Computed values

r2SCAN predicts that ScTi5C6 (C2/m) has a field gradient Vzz (Sc) of 0.11 ×10²¹ V/m², a field gradient's asymmetry (Sc) of 0.21, a quadrupole coupling size (Sc) of 0.576 MHz and a highest NQR line (Sc) of 0.123 MHz.
r2SCAN gives ordered Hg0.5Zn0.5Se (P4122) a calculated band gap of 1.51 eV.
Measurements on unstrained Sr2CrNbO6 (Fm-3m) find a band gap of 2.36 eV (diffuse reflectance). CAM-B3LYP gives Sr2CrNbO6 (C2/m) (+2% [010] uniaxial strain) (remark: not the ground state) a calculated band gap of 6.59 eV.
r2SCAN+rVV10 gives the ZrN (100) (Fm-3m)/TaP (001) (I41md) interface a shortest distance across of 2.15 Å and a contact potential of -2.37 eV.